| Element | Ionization energy (kJ/mol) |
|---|---|
| fluorine (F) | 1681 |
| neon (Ne) | 2081 |
| sodium (Na) | 496 |
| magnesium (Mg) | 738 |
| aluminum (Al) | 578 |
| silicon (Si) | 787 |